Calculated properties

formula; space group; system; method; remark; maximum zone-center phonon frequency (no LO-TO splitting) [cm-1]; experiment
hexagonal SnPd; P6₃/mmc; -; r2SCAN; without LO-TO splitting; 210; -
rhombohedral GaScY₂N₄; R3m; -; PET-OMAD-S+D3(BJ) (machine-learned potential); without LO-TO splitting; 640; -
triclinic TlHSnF₆; P1; -; SevenNet-0 (machine-learned potential); without LO-TO splitting; 1516; -
K7NaNb8O16F16; P1; -; r2SCANh; without LO-TO splitting; 980; -
V2In2N; R-3m; -; PET-MAD-S 1.6 (machine-learned potential); without LO-TO splitting; 545; -
AgZn2AlTe4; I-42m; at 1.5 GPa; HSEsol; without LO-TO splitting; 333; -
cubic magnesium orthogermanate; Fd3̄m; -3% uniaxial strain along [001]; HISS; without LO-TO splitting; 829; unstrained Mg2GeO4 (Fd-3m): highest zone-centre phonon = 777 cm⁻¹ (powder, Raman)
Cu4TiTe4; I-42m; -; r2SCAN; without LO-TO splitting; 281; -